Computed values

Task: estimate the HSE06 result for magnesium metagermanate perovskite.
Answer: calculated band-gap energy 4.9 eV
Experimentally, MgGeO3 (Pbca) has an optical gap of 5.68 eV (polycrystal, 295 K, diffuse reflectance).